Calculations on cubic Li2MnF4 [Fd-3m, No. 227] with GGA-PBE yield a largest atom-resolved magnetic moment of 3.97 Bohr magnetons, a μ_0M of 0.00 T and a magnetic energy difference ΔE = E_other − E_FM (lowest-energy other order) of -18 meV per magnetic atom.
Calculations on rhombohedral Sb2Te3 [R-3m] with vdW-DF3-opt2 yield a volume per atom of 32.5 Å^3/atom. When Sb2Te3 (R-3m) is measured, the volume is 31.97 Å³/atom (302 K, diffraction).
Calculations on hexagonal HfMoN2 [P-6m2, No. 187] with r²SCAN yield a min. optical phonon freq. at Γ (imag. as negative) of 95.54 cm⁻¹.
With r²SCAN, we obtain for orthorhombic ScPtGa [Pnma, No. 62] a ρ of 9.94 g/cm3, a decomposition energy ΔE_d (compound minus competing phases) of -67 meV atom⁻¹, a cohesive energy of 5.33 eV atom⁻¹ and a DOS at E_F of 0.43 per eV per atom.
Calculations on tetragonal Gd3Y2Pt2Ge [I-42m, No. 121] with r²SCAN yield a largest atom-resolved magnetic moment of 7.17 Bohr magnetons, a μ_0M of 0.00 T, an absolute DOS spin polarization at E_F of 0.0 % and a magnetic energy difference ΔE = E_other − E_FM (lowest-energy other order) of -4 meV per magnetic atom.
With GGA-PBE, we obtain for hexagonal ordered Mg0.5Zn0.5Te [P63mc, No. 186] a hole effective mass (harmonic mean over directions) of 0.285 m0.
Calculations on K2NiF4-type Cs2CdCl4 [I4/mmm, No. 139] with r2SCAN+rVV10 yield a highest zone-centre vibrational wavenumber excluding the longitudinal-optical (LO) shift of 249 cm⁻¹, a dominant Raman peak position (120–400 cm⁻¹ window) of 201 cm⁻¹, a dS/dΩ of the strongest Raman line within 120–400 cm⁻¹ of 81.4 10⁻⁹ per cm and steradian, a total Raman scattering efficiency in the 120–400 cm⁻¹ range (excluding LO modes) of 81.4 10⁻⁹ per cm and steradian and an integrated intensity of the strongest Raman peak between 120 and 400 cm⁻¹ relative to the whole spectrum of 79 %.
With GGA-PBE, we obtain for CsRb2I3 [P-3m1] an electron effective mass m* of 0.30 m0.
With r²SCAN, we obtain for rhombohedral Ba3GaSiH5 [R3m, No. 160] a volume per atom of 20.7 Å^3/atom.
Calculations on hexagonal WC with r²SCAN yield a c-axis resistivity–mean free path product of 31.98 10⁻¹⁶ Ω m².
With GGA-PBE, we obtain for tetragonal Zr4As5S3 [P4mm, No. 99] a ρ of 6.16 g/cm3, a decomposition energy ΔE_d (compound minus competing phases) of 62 meV atom⁻¹, a cohesive energy of 5.13 eV atom⁻¹ and a DOS at E_F of 0.35 per eV per atom.
Calculations on monoclinic ordered CdSiSb0.5As1.5 [C2, No. 5] with HSE yield a volume per atom of 25.4 Å^3/atom.
Calculations on tetragonal Li8GdAg [P4/mmm, No. 123] with r²SCAN yield a ρ of 2.50 g/cm3, a decomposition energy ΔE_d (compound minus competing phases) of 32 meV atom⁻¹, a cohesive energy of 1.97 eV atom⁻¹ and a DOS at E_F of 0.51 per eV per atom.
Calculations on tetragonal ordered Ba0.125Ca0.875BrF [P4mm, No. 99] with vdW-DF3-opt2 yield a magnetic moment of 0.00 μB per atom.
Calculations on the (11-20) facet of rhombohedral CuCrS2 [R3m, No. 160] (5.2 Å thick layer) with GGA-PBE yield a maximum local spin moment of 3.415 Bohr magnetons.
With GGA-PBE, we obtain for LiIrZnAl [F-43m] a ρ of 8.78 g/cm3, a decomposition energy ΔE_d (compound minus competing phases) of 35 meV atom⁻¹, a cohesive energy of 3.91 eV atom⁻¹ and a DOS at E_F of 0.33 per eV per atom.
Calculations on tetragonal InAl2Sb3 [I-4m2, No. 119] with DFT-LDA yield a hole effective mass (harmonic mean over directions) of 0.106 m0.
Calculations on ScYAlN3 [P3m1] with GGA-PBEsol yield a bulk modulus B_0 of 203 GPa.
Calculations on the (001) facet of tetragonal BaLu2In3 [I4/mmm, No. 139] with GGA-PBE yield a work function φ of 2.20 eV.
With r²SCAN, we obtain for MoSi2-type Ti2Pd (+1.5% (001) biaxial strain) (remark: without LO-TO splitting) a top zone-centre optical mode of 314 cm⁻¹.
Calculations on hexagonal CrRh [P63/mmc, No. 194] with r²SCAN yield a formation enthalpy of -0.06 eV atom⁻¹.
Calculations on rhombohedral TiSn2Se6 [R-3, No. 148] with PBE+D3(BJ) yield an electronic DOS in a window of about ±0.4 eV centered on the Fermi energy of 0.464 states/eV per atom.
Calculations on monoclinic BaGe(AsO4)2 [C2/m, No. 12] with r²SCAN yield a magnetic moment of 0.00 μB per atom.
With rev-vdW-DF2, we obtain for a 2D sheet of graphite (C) [P63/mmc, No. 194] (thickness of 3 layers) an energy of cleavage of 0.39 J m⁻².